Simulation summary

| Formula | Symmetry | System | Method | Remark | Average volume per atom [A^3/atom] | lab value |
|---|---|---|---|---|---|---|
| MoSb2O6 | Fmm2 | - | r2SCAN+rVV10 | - | 14 | MoSb2O6 (P-1): volume = 14.04 Å³/atom (diffraction) |
| Na2GeWO6 | R-3 | - | DFT (r2SCAN) | - | 11 | - |
| WPtNi | Imm2 | - | MACE-MPA-0 (machine-learned potential) | - | 14 | - |
| zinc-blende ZnS | F-43m | at 1.5 GPa | DFT-PBEsol | - | 19 | ZnS (F-43m) at ambient pressure: volume = 20.51 Å³/atom (diffraction) |
| zirconium silicon telluride | P4/nmm | - | DFT (r2SCAN) | doubtful: it relaxed to a cell whose proportions differ from the given one's by over 8% | 23 | volume = 21.58 Å³/atom (diffraction) |
| B1 rubidium fluoride | - | at 2 GPa | DFT-PBEsol | - | 21 | RbF (Fm-3m) at ambient pressure: volume = 22.43 Å³/atom (diffraction) |
| zinc-blende ZnSe | F-43m | - | SevenNet-0 (machine-learned potential) | - | 24 | volume = 22.76 Å³/atom (diffraction) |
| sodium azide | R-3m | - | DFT (LDA) | - | 13 | - |